Computed values

According to r2SCAN, Ba2AmTeO6 (R-3, #148) has a μ0M of 0.43 T and a Fermi-level spin polarization of 100 %.
According to PET-OMat-S (machine-learned potential), InAlS2 (I4/mcm, #140) has a lowest q = 0 optical phonon frequency ν_opt (minus sign if imaginary) of 39.54 cm-1.
According to r2SCAN+rVV10 shifted to the HSE06 gap, C8H20N2O9 (C2/c, #15) has a photon energy at which the direct absorption coefficient reaches 1 μm⁻¹ of 5.35 eV, a calculated absorption onset relative to the band gap of 0.17 eV, a photon energy at which the direct absorption coefficient reaches 10 μm⁻¹ of 6.49 eV, a direct absorption coefficient at 589 nm of 0.00 per μm and an ideal solar cell efficiency for a 0.5 μm thick absorber with direct absorption only of 0.0 %.
At the r2SCAN+rVV10 level, AgHgCl (Pmn2_1, #31) shows an electron effective mass along a of 0.16 m_0, an electron m* (∥ c) of 0.22 m_0 and a me*[010] of 0.53 m_0.
At the r2SCAN+U level, KFe2Mo2O10H3 (C2/m, #12) shows a formation energy per atom of -1.73 eV per atom.
According to PBEsol, MgInSnSb (P4mm, #99) ([001] axis strained uniaxially by +0.75%) has an atomic volume of 24.8 Å3/atom.
According to r2SCAN, wollastonite (monocalcium silicate) (P-1, #2) (calculated at 300 K) has a cutoff frequency for 50% of the phonon heat transport in 100 nm grains of 83 cm-1 and a cutoff frequency for 90% of the phonon heat transport in 100 nm grains of 296 cm-1.
At the LDA level, HfScSi (Ima2, #46) (remark: doubtful: it includes the strain energy of another functional's geometry) shows a formation energy per atom of -0.64 eV per atom.
According to r2SCAN, HfRu3B (Pm-3m) has a density of states at the Fermi level of 0.40 per eV per atom.
At the r2SCAN level, CaRhZnSi2 (I-4m2) shows an ε2^inter(0.5 eV) of 54, an ε2^inter(0.75 eV) of 42, an ε2^inter(1 eV) of 33, an ε2^inter(1.25 eV) of 18, an ε2^inter(1.5 eV) of 13 and an ε2^inter(2 eV) of 7.6.
At the r2SCAN level, Ca3Rh2Ga4 (C2/m, #12) shows an avg. Bader charge (Ca) of 1.37 e, an avg. Bader charge (Rh) of -1.38 e and an avg. Bader charge (Ga) of -0.34 e.
At the r2SCAN level, Sc4RhCu2In (R-3m, #166) shows an elastic shear modulus of 39.1 GPa, an E of 104 GPa, a Poisson's ratio (μ) of 0.32, a crystal density of 5.96 g/cm³, a B of 98.4 GPa and a universal elastic anisotropy index of 0.47.
According to r2SCAN, AgZn2AlS4 (I-42m, #121) has a formation energy per atom of -0.96 eV per atom.
At the r2SCAN level, Zr2Pt3Zn (P4mm, #99) shows an EFG Vzz (Zn) of -1.71 ×10²¹ V/m², an EFG asymmetry (Zn) of 0.00, an abs(CQ) for Zn of 5.05 MHz and a position of the highest-frequency peak in the zinc NQR spectrum of 1.51 MHz.
According to r2SCAN, Ca3IrGa3Ge2 (P-62m, #189) has a compression modulus of 74 GPa.
At the r2SCAN+rVV10 level, CsK2InAs2 (Ibam, #72) shows a shortest In–As distance of 2.73 angstrom, a shortest K–As distance of 3.29 angstrom and a distance between nearest cesium atoms of 3.56 angstrom.
At the PET-MAD-S 1.6 (machine-learned potential) level, LiAgAl2Se4 (I-4, #82) shows a C44 of 27.60 GPa, a ν (Hill average) of 0.312, an isotropic aggregate VP of 4.131 km/s, a shear sound speed (polycrystalline) of 2.158 km/s and a Debye temperature ΘD from the average sound velocity of 249.4 K.
At the r2SCAN level, Ba2ScTcO6 (C2/m, #12) shows a formation energy per atom of -2.86 eV per atom.
According to r2SCAN+U, ZnV2O4 (P1, #1) has a ⟨V_Bader⟩(Zn) of 9.0 Å^3, a ⟨V_Bader⟩(V) of 8.5 Å^3 and a ⟨V_Bader⟩(O) of 12.3 Å^3.
According to r2SCAN+U, ZnMn2(PO4)2·H2O (P2_1/c, #14) has a hole effective mass at 9 degrees from the crystallographic c direction of 18 m_0 and a b-axis hole effective mass of 38 m_0.
At the r2SCAN+rVV10 level, Sr8SbAs5 (I-4, #82) shows an EFG Vzz (Sb) of 4.00 ×10²¹ V/m², an EFG asymmetry (Sb) of 0.00, an abs(CQ) for Sb of 52.5 MHz and a position of the highest-frequency peak in the antimony NQR spectrum of 15.7 MHz.
According to r2SCAN+rVV10, Sn4BiSb3 (Pm-3m, #221) has a Fermi-level DOS including spin-orbit effects of 0.47 per eV per atom.
According to r2SCAN+rVV10, the B-terminated NbB2(0001) (aluminium diboride type)/Pb(111) interface has a work of interfacial separation per unit area of 1.49 J m-2, a min(W_sep, 2γ_metal) of 0.93 J m-2, an equilibrium contact angle of 0 ° and a metal–substrate distance of 2.49 angstrom.
According to an estimate of Ce³⁺'s light (PBEsol ΔSCF and a learned potential's force constants), CsGdI4 (Pbcm) has a predicted Stokes shift ΔS of the Ce³⁺ activator of 0.19 eV and an est. emission FWHM per band (Ce³⁺ doublet, 300 K) of 165 meV.
According to r2SCAN, V2W2Cr (C2/m) has an avg. Bader charge (V) of 0.67 e, an avg. Bader charge (W) of -0.69 e and an avg. Bader charge (Cr) of 0.05 e.
According to PET-OMAD-S (machine-learned potential), GePb2Te3 (P-3m1, #164) (P = 2 GPa) has a lowest q = 0 optical phonon frequency ν_opt (minus sign if imaginary) of 49.43 cm-1.
According to r2SCAN, Ca3AlP3 (Pnma, #62) (calculated at 600 K) has a phonon thermal conductivity along the a axis of 1.2 W/m-K, a lattice thermal conductivity κl in the b direction of 2.6 W/m-K and a lattice thermal conductivity κl in the c direction of 1.3 W/m-K.
According to PBEsol, a two-dimensional crystal of SnMgSSe (under an in-plane biaxial strain of +0.75%) (remark: without LO-TO splitting) has a highest phonon wavenumber at q = 0 (without LO–TO splitting) of 432 cm-1.
At the PBEsol+D3 level, Mg3Sb2 (trimagnesium diantimonide) (P-3m1, #164) ([0001] axis strained uniaxially by +1.5%) shows an atomic volume of 25.3 Å3/atom. When unstrained Mg3Sb2 (P-3m1) is measured, the volume is 26.18 Å³/atom (diffraction).
At the r2SCAN+U level, Sr3V2O3S4 (P63) (remark: without LO-TO splitting) shows a highest phonon wavenumber at q = 0 (without LO–TO splitting) of 852 cm-1.
According to r2SCAN + SOC, Cu2HgO4 (I4_1/a, #88) (remark: The undoped crystal's own electrons and holes change the coefficient by 10 μV/K or more up to 10²⁰ per cm³ at 600 K and up to 10²¹ at 900 K, and the second set's often at heavier doping and lower temperature too. Those values, of which some even have their sign reversed, hang on the gap, and on giving electrons and holes the same relaxation time. r2SCAN usually makes a gap too narrow. HSE06 gives these bands a gap of 1.58 eV) has a Sa (undoped, 300 K) of -560 uV/K, a Sa (undoped, 600 K) of -358 uV/K, a Sa (undoped, 900 K) of -270 uV/K, a thermoelectric power of the undoped crystal parallel to the c axis at room temperature of -30 uV/K, a thermoelectric power of the undoped crystal parallel to the c axis at 600 K of -60 uV/K and a thermoelectric power of the undoped crystal parallel to the c axis at 900 K of -82 uV/K.
According to HLE17, substitutional nitrogen on the oxygen site (N_O) in MgHOF (Pnma, #62) (1 out of 8) has a net magnetic moment of the simulation cell (spin only) of 1 μB and a maximum local spin moment of 0.662 μB.